CoTa2Si2 (C2/m, #12) was studied in DFT (r2SCAN), where its shear modulus equals 128 GPa and its Young's modulus equals 325 GPa. Within DFT (r2SCAN), PtSm2BaO5 (P4/mbm, #127) is found to have a shear modulus of 62.2 GPa, a Young's modulus of 163 GPa, a Poisson ratio of 0.31, a density of 8.97 g/cm³, a hydrostatic bulk modulus of 143 GPa and a universal anisotropy index of 0.26. Within DFT (r2SCAN), Mg8Ag2Au (C2/m) is found to have a shear modulus of 24.2 GPa, a density of 4.58 g/cm³, a hydrostatic bulk modulus of 49.9 GPa and a bulk over shear modulus of 2.13. Within DFT (r2SCAN), Ir3Zr2Si (R-3m, #166) is found to have a shear modulus of 112 GPa, a Young's modulus of 291 GPa, a Poisson ratio of 0.30, a density of 13.5 g/cm³, a hydrostatic bulk modulus of 242 GPa and a universal anisotropy index of 0.56. Within DFT (r2SCAN), In8MgLa2 (P4/mmm, #123) is found to have a shear modulus of 24.9 GPa, a Young's modulus of 64.1 GPa, a Poisson ratio of 0.29, a density of 6.83 g/cm³, a hydrostatic bulk modulus of 49.8 GPa and a universal anisotropy index of 0.24. Within r²SCAN+rVV10, SnSrF4 (P4/nmm, #129) is found to have a shear modulus of 17.9 GPa, a Young's modulus of 46.3 GPa, a Poisson ratio of 0.29, a density of 5.10 g/cm³, a hydrostatic bulk modulus of 33.4 GPa and a universal anisotropy index of 3.4. Within DFT (PBEsol), Ti5Fe2GeC5 (P4/mmm) is found to have a shear modulus of 151 GPa and a Young's modulus of 372 GPa. ZnPtNi4 (Cmmm, #65) was studied in DFT (r2SCAN), where its shear modulus equals 82.6 GPa, its Young's modulus equals 218 GPa, its Poisson ratio equals 0.32, its density equals 11.6 g/cm³, its hydrostatic bulk modulus equals 202 GPa and its universal anisotropy index equals 0.84. InFe4Zr (F-43m, #216) was studied in DFT (r2SCAN), where its shear modulus equals 57.5 GPa, its Young's modulus equals 150 GPa, its Poisson ratio equals 0.30, its density equals 8.05 g/cm³, its hydrostatic bulk modulus equals 125 GPa and its universal anisotropy index equals 1.0. ScNaF4 (P31, #144) was studied in DFT (r2SCAN), where its shear modulus equals 34.5 GPa, its Young's modulus equals 88.2 GPa, its Poisson ratio equals 0.28, its density equals 3.21 g/cm³, its hydrostatic bulk modulus equals 65.7 GPa and its universal anisotropy index equals 0.02. CoMoSi (Pnma, #62) was studied in DFT (r2SCAN), where its shear modulus equals 120 GPa and its Young's modulus equals 310 GPa. Within DFT (r2SCAN), LiKSO4 (P63, #173) is found to have a shear modulus of 20.2 GPa, a Young's modulus of 51.7 GPa, a Poisson ratio of 0.28, a density of 2.40 g/cm³, a hydrostatic bulk modulus of 39.4 GPa and a universal anisotropy index of 0.29. When it is measured, the density is 2.393 g/cm³ (293 K). Within r²SCAN+U, NiMgGe2O6 (C2/c, #15) is found to have a shear modulus of 71 GPa and a Young's modulus of 182 GPa. Within DFT (r2SCAN), orthorhombic SrF2 is found to have a shear modulus of 29.5 GPa, a Young's modulus of 78.2 GPa, a Poisson ratio of 0.32, a density of 4.74 g/cm³, a hydrostatic bulk modulus of 73.3 GPa and a universal anisotropy index of 0.95. When it is measured, the bulk modulus is 74 GPa (powder, diamond-anvil X-ray diffraction). When SrF2 (Fm-3m) is measured, the Poisson's ratio is 0.29 and the density is 4.24 g/cm³ (theoretical full density). When SrF2 (cubic, Fm-3m) is measured, the shear modulus is 35 GPa (polycrystal, 293 K) and the Young's modulus is 90 GPa (293 K, polycrystal average from single-crystal data). Within DFT (r2SCAN), Zn3FeSc2 (R-3m, #166) is found to have a shear modulus of 52.0 GPa, a Young's modulus of 132 GPa, a Poisson ratio of 0.27, a density of 5.84 g/cm³, a hydrostatic bulk modulus of 93.7 GPa and a universal anisotropy index of 0.13. Within DFT (r2SCAN), Cu2BaSi2 (I4/mmm, #139) is found to have a shear modulus of 48 GPa and a Young's modulus of 121 GPa. Within DFT (r2SCAN), Ga2PtPd3La2 (P3m1, #156) is found to have a shear modulus of 32.2 GPa, a Young's modulus of 86.9 GPa, a Poisson ratio of 0.35, a density of 9.38 g/cm³, a hydrostatic bulk modulus of 93.4 GPa and a universal anisotropy index of 0.23. Within DFT (r2SCAN), Tl3PO4 (P63, #173) is found to have a shear modulus of 11.0 GPa, a Young's modulus of 26.1 GPa, a Poisson ratio of 0.19, a density of 7.34 g/cm³, a hydrostatic bulk modulus of 12.6 GPa and a universal anisotropy index of 1.0. Within DFT (r2SCAN), PtCuSbSe3 (P212121, #19) is found to have a shear modulus of 22.5 GPa, a Young's modulus of 58.9 GPa, a Poisson ratio of 0.31, a density of 7.64 g/cm³, a hydrostatic bulk modulus of 50.1 GPa and a universal anisotropy index of 0.76. Within r²SCAN+rVV10, Rb2SBr6 (Fm-3m) is found to have a shear modulus of 10.0 GPa, a Young's modulus of 25.3 GPa, a Poisson ratio of 0.27, a density of 4.11 g/cm³, a hydrostatic bulk modulus of 18.3 GPa and a universal anisotropy index of 0.62. Within r²SCAN+U, Co3OF5 (P-1, #2) is found to have a shear modulus of 43.2 GPa, a Young's modulus of 116 GPa, a Poisson ratio of 0.34, a density of 4.72 g/cm³, a hydrostatic bulk modulus of 123 GPa and a universal anisotropy index of 2.4. Within DFT (r2SCAN), AuPd6Te (Fm-3m, #225) is found to have a shear modulus of 33 GPa and a Young's modulus of 92 GPa. Within r²SCAN+rVV10, In4Mn4Se5S5 (Cm, #8) is found to have a shear modulus of 17.3 GPa, a Young's modulus of 45.2 GPa, a Poisson ratio of 0.31, a density of 4.82 g/cm³, a hydrostatic bulk modulus of 38.3 GPa and a universal anisotropy index of 1.5. Within DFT (r2SCAN), Ga2SrAs2O7 (R32, #155) is found to have a shear modulus of 22 GPa and a Young's modulus of 59 GPa.